Compound  Space group  Case  Functional  Result  measured
RbV₃O₈  P2₁/m  -  r²SCAN  phonon thermal conductivity κph in the direction where it is highest, from the Boltzmann equation with r2SCAN at 300 K 2.03 W/m·K  -
TiGe₇O₁₆  Cmmm  temperature: 300  r²SCAN  phonon thermal conductivity κph in the direction where it is highest, from the Boltzmann equation with r2SCAN at 300 K 30.19 W/m·K; average LTC at 300 K excluding isotope scattering, from r2SCAN Boltzmann transport calculations 27.46 W/m·K; r2SCAN BTE 4ph share of heat-carrying phonon scattering at T = 300 K 3.8 %; Λ50 at 300 K (phonon BTE, r2SCAN) 72.6 nm; aa component of the lattice thermal conductivity tensor at 300 K (BTE with r2SCAN force constants) 24.86 W/m·K; component of the lattice thermal conductivity tensor along b at 300 K (DFT-r2SCAN, BTE) 24.70 W/m·K  -
ZrCuSiAs-type LaZnAsO  -  temperature: 300  r²SCAN  phonon thermal conductivity κph in the direction where it is highest, from the Boltzmann equation with r2SCAN at 300 K 7.65 W/m·K; average LTC at 300 K excluding isotope scattering, from r2SCAN Boltzmann transport calculations 6.21 W/m·K; r2SCAN BTE 4ph share of heat-carrying phonon scattering at T = 300 K 7.0 %; Λ50 at 300 K (phonon BTE, r2SCAN) 21.9 nm; aa component of the lattice thermal conductivity tensor at 300 K (BTE with r2SCAN force constants) 7.65 W/m·K; component of the lattice thermal conductivity tensor along b at 300 K (DFT-r2SCAN, BTE) 7.65 W/m·K  -
Ga₄SiSb₂Se  I4̄2m  -  r²SCAN+rVV10  phonon thermal conductivity κph in the direction where it is highest, from the Boltzmann equation with r2SCAN at 300 K 10.37 W/m·K  -
Be₂PN₃  Cc  temperature: 300  r²SCAN  phonon thermal conductivity κph in the direction where it is highest, from the Boltzmann equation with r2SCAN at 300 K 160.73 W/m·K; average LTC at 300 K excluding isotope scattering, from r2SCAN Boltzmann transport calculations 137.21 W/m·K; r2SCAN BTE 4ph share of heat-carrying phonon scattering at T = 300 K 2.4 %; Λ50 at 300 K (phonon BTE, r2SCAN) 168.6 nm; aa component of the lattice thermal conductivity tensor at 300 K (BTE with r2SCAN force constants) 136.57 W/m·K; component of the lattice thermal conductivity tensor along b at 300 K (DFT-r2SCAN, BTE) 119.97 W/m·K  -
ZrSnO4  Pmmm  temperature: 300  r²SCAN  phonon thermal conductivity κph in the direction where it is highest, from the Boltzmann equation with r2SCAN at 300 K 30.86 W/m·K; average LTC at 300 K excluding isotope scattering, from r2SCAN Boltzmann transport calculations 24.69 W/m·K; r2SCAN BTE 4ph share of heat-carrying phonon scattering at T = 300 K 5.0 %; Λ50 at 300 K (phonon BTE, r2SCAN) 48.2 nm; aa component of the lattice thermal conductivity tensor at 300 K (BTE with r2SCAN force constants) 20.70 W/m·K; component of the lattice thermal conductivity tensor along b at 300 K (DFT-r2SCAN, BTE) 20.51 W/m·K  -
MgZr4N6  C2/m  temperature: 300  r²SCAN  phonon thermal conductivity κph in the direction where it is highest, from the Boltzmann equation with r2SCAN at 300 K 5.73 W/m·K; average LTC at 300 K excluding isotope scattering, from r2SCAN Boltzmann transport calculations 4.63 W/m·K; Γ_4ph/Γ_total of heat-carrying phonons (r2SCAN, 300 K) 26 %; Λ50 at 300 K (phonon BTE, r2SCAN) 15.1 nm; aa component of the lattice thermal conductivity tensor at 300 K (BTE with r2SCAN force constants) 5.04 W/m·K; component of the lattice thermal conductivity tensor along b at 300 K (DFT-r2SCAN, BTE) 3.23 W/m·K  -
MgZnSnO₄  P4₁22  temperature: 300, grain: 20  r²SCAN  phonon thermal conductivity κph in the direction where it is highest, from the Boltzmann equation with r2SCAN at 300 K 16.01 W/m·K; average LTC at 300 K excluding isotope scattering, from r2SCAN Boltzmann transport calculations 15.21 W/m·K; r2SCAN BTE 4ph share of heat-carrying phonon scattering at T = 300 K 3.0 %; Λ50 at 300 K (phonon BTE, r2SCAN) 174.8 nm; aa component of the lattice thermal conductivity tensor at 300 K (BTE with r2SCAN force constants) 14.31 W/m·K; component of the lattice thermal conductivity tensor along b at 300 K (DFT-r2SCAN, BTE) 14.31 W/m·K  -
Ca2Ge3O8  C2/m  -  r²SCAN  phonon thermal conductivity κph in the direction where it is highest, from the Boltzmann equation with r2SCAN at 300 K 10.06 W/m·K  -
Sr₂SCl₂  R3̄m  -  r²SCAN+rVV10  phonon thermal conductivity κph in the direction where it is highest, from the Boltzmann equation with r2SCAN at 300 K 4.71 W/m·K  -
rock-salt MgSe  Fm-3m  -  r²SCAN  phonon thermal conductivity κph in the direction where it is highest, from the Boltzmann equation with r2SCAN at 300 K 10.79 W/m·K  -
Cs2CdSnSe4  C2/c  temperature: 300  r²SCAN+rVV10  phonon thermal conductivity κph in the direction where it is highest, from the Boltzmann equation with r2SCAN at 300 K 0.31 W/m·K; average LTC at 300 K excluding isotope scattering, from r2SCAN Boltzmann transport calculations 0.29 W/m·K; r2SCAN BTE 4ph share of heat-carrying phonon scattering at T = 300 K 26.0 %; Λ50 at 300 K (phonon BTE, r2SCAN) 12.2 nm; aa component of the lattice thermal conductivity tensor at 300 K (BTE with r2SCAN force constants) 0.31 W/m·K; component of the lattice thermal conductivity tensor along b at 300 K (DFT-r2SCAN, BTE) 0.31 W/m·K  -
MgAl₂GeN₄  Pmn2₁  temperature: 300  r²SCAN  phonon thermal conductivity κph in the direction where it is highest, from the Boltzmann equation with r2SCAN at 300 K 93.88 W/m·K; average LTC at 300 K excluding isotope scattering, from r2SCAN Boltzmann transport calculations 98.97 W/m·K; r2SCAN BTE 4ph share of heat-carrying phonon scattering at T = 300 K 1.6 %; Λ50 at 300 K (phonon BTE, r2SCAN) 368.2 nm; aa component of the lattice thermal conductivity tensor at 300 K (BTE with r2SCAN force constants) 91.42 W/m·K; component of the lattice thermal conductivity tensor along b at 300 K (DFT-r2SCAN, BTE) 85.24 W/m·K  -
pyrochlore lutetium pyrogermanate  Fd3̄m  -  r²SCAN  phonon thermal conductivity κph in the direction where it is highest, from the Boltzmann equation with r2SCAN at 300 K 4.69 W/m·K  -
K₄Sr₂₈Sn₁₁Bi₂₈  P23  temperature: 300  r²SCAN+rVV10  phonon thermal conductivity κph in the direction where it is highest, from the Boltzmann equation with r2SCAN at 300 K 0.29 W/m·K; average LTC at 300 K excluding isotope scattering, from r2SCAN Boltzmann transport calculations 0.29 W/m·K; r2SCAN BTE 4ph share of heat-carrying phonon scattering at T = 300 K 8.6 %; Λ50 at 300 K (phonon BTE, r2SCAN) 19.3 nm; aa component of the lattice thermal conductivity tensor at 300 K (BTE with r2SCAN force constants) 0.29 W/m·K; component of the lattice thermal conductivity tensor along b at 300 K (DFT-r2SCAN, BTE) 0.29 W/m·K  -
3C-germanium carbide  -  temperature: 300  r²SCAN+rVV10  phonon thermal conductivity κph in the direction where it is highest, from the Boltzmann equation with r2SCAN at 300 K 290.98 W/m·K; average LTC at 300 K excluding isotope scattering, from r2SCAN Boltzmann transport calculations 1184.32 W/m·K; r2SCAN BTE 4ph share of heat-carrying phonon scattering at T = 300 K 1.9 %; Λ50 at 300 K (phonon BTE, r2SCAN) 429.6 nm; aa component of the lattice thermal conductivity tensor at 300 K (BTE with r2SCAN force constants) 290.98 W/m·K; component of the lattice thermal conductivity tensor along b at 300 K (DFT-r2SCAN, BTE) 290.98 W/m·K  -
AgZn2GaSe4  I-42m  -  r²SCAN  phonon thermal conductivity κph in the direction where it is highest, from the Boltzmann equation with r2SCAN at 300 K 3.20 W/m·K  -
Na₄WO₅  P2₁/c  temperature: 300  r²SCAN  phonon thermal conductivity κph in the direction where it is highest, from the Boltzmann equation with r2SCAN at 300 K 2.99 W/m·K; average LTC at 300 K excluding isotope scattering, from r2SCAN Boltzmann transport calculations 2.65 W/m·K; r2SCAN BTE 4ph share of heat-carrying phonon scattering at T = 300 K 8.5 %; Λ50 at 300 K (phonon BTE, r2SCAN) 34.9 nm; aa component of the lattice thermal conductivity tensor at 300 K (BTE with r2SCAN force constants) 2.30 W/m·K; component of the lattice thermal conductivity tensor along b at 300 K (DFT-r2SCAN, BTE) 2.99 W/m·K  -
K₂HgZn₂SnTe₆  C2/c  temperature: 300  r²SCAN+rVV10  phonon thermal conductivity κph in the direction where it is highest, from the Boltzmann equation with r2SCAN at 300 K 0.33 W/m·K; average LTC at 300 K excluding isotope scattering, from r2SCAN Boltzmann transport calculations 0.28 W/m·K; r2SCAN BTE 4ph share of heat-carrying phonon scattering at T = 300 K 20.2 %; Λ50 at 300 K (phonon BTE, r2SCAN) 9.8 nm; aa component of the lattice thermal conductivity tensor at 300 K (BTE with r2SCAN force constants) 0.33 W/m·K; component of the lattice thermal conductivity tensor along b at 300 K (DFT-r2SCAN, BTE) 0.30 W/m·K  -
Li₃Al₄AsS₆  R3  temperature: 300  r²SCAN  phonon thermal conductivity κph in the direction where it is highest, from the Boltzmann equation with r2SCAN at 300 K 19.38 W/m·K; average LTC at 300 K excluding isotope scattering, from r2SCAN Boltzmann transport calculations 19.45 W/m·K; r2SCAN BTE 4ph share of heat-carrying phonon scattering at T = 300 K 8.6 %; Λ50 at 300 K (phonon BTE, r2SCAN) 238.7 nm; aa component of the lattice thermal conductivity tensor at 300 K (BTE with r2SCAN force constants) 19.38 W/m·K; component of the lattice thermal conductivity tensor along b at 300 K (DFT-r2SCAN, BTE) 19.38 W/m·K  -
Cs₄ZnSnSb₂Te₂  Pccm  temperature: 300  r²SCAN  phonon thermal conductivity κph in the direction where it is highest, from the Boltzmann equation with r2SCAN at 300 K 0.89 W/m·K; average LTC at 300 K excluding isotope scattering, from r2SCAN Boltzmann transport calculations 0.55 W/m·K; r2SCAN BTE 4ph share of heat-carrying phonon scattering at T = 300 K 10.9 %; Λ50 at 300 K (phonon BTE, r2SCAN) 15.3 nm; aa component of the lattice thermal conductivity tensor at 300 K (BTE with r2SCAN force constants) 0.41 W/m·K; component of the lattice thermal conductivity tensor along b at 300 K (DFT-r2SCAN, BTE) 0.32 W/m·K  -
hafnon (hafnium silicate)  -  temperature: 300  r²SCAN  phonon thermal conductivity κph in the direction where it is highest, from the Boltzmann equation with r2SCAN at 300 K 21.63 W/m·K; average LTC at 300 K excluding isotope scattering, from r2SCAN Boltzmann transport calculations 19.85 W/m·K; r2SCAN BTE 4ph share of heat-carrying phonon scattering at T = 300 K 3.0 %; Λ50 at 300 K (phonon BTE, r2SCAN) 82.5 nm; aa component of the lattice thermal conductivity tensor at 300 K (BTE with r2SCAN force constants) 18.76 W/m·K; component of the lattice thermal conductivity tensor along b at 300 K (DFT-r2SCAN, BTE) 18.76 W/m·K  thermal conductivity 11 W/(m K) (polycrystal, 295 K)
holmium scandate (HoScO₃)  Pnma  -  r²SCAN  phonon thermal conductivity κph in the direction where it is highest, from the Boltzmann equation with r2SCAN at 300 K 2.94 W/m·K  -
BaGa₂Al₂Se₇  Pmn2₁  temperature: 300  r²SCAN  phonon thermal conductivity κph in the direction where it is highest, from the Boltzmann equation with r2SCAN at 300 K 0.95 W/m·K; average LTC at 300 K excluding isotope scattering, from r2SCAN Boltzmann transport calculations 0.79 W/m·K; r2SCAN BTE 4ph share of heat-carrying phonon scattering at T = 300 K 15.0 %; Λ50 at 300 K (phonon BTE, r2SCAN) 9.0 nm; aa component of the lattice thermal conductivity tensor at 300 K (BTE with r2SCAN force constants) 0.55 W/m·K; component of the lattice thermal conductivity tensor along b at 300 K (DFT-r2SCAN, BTE) 0.83 W/m·K  -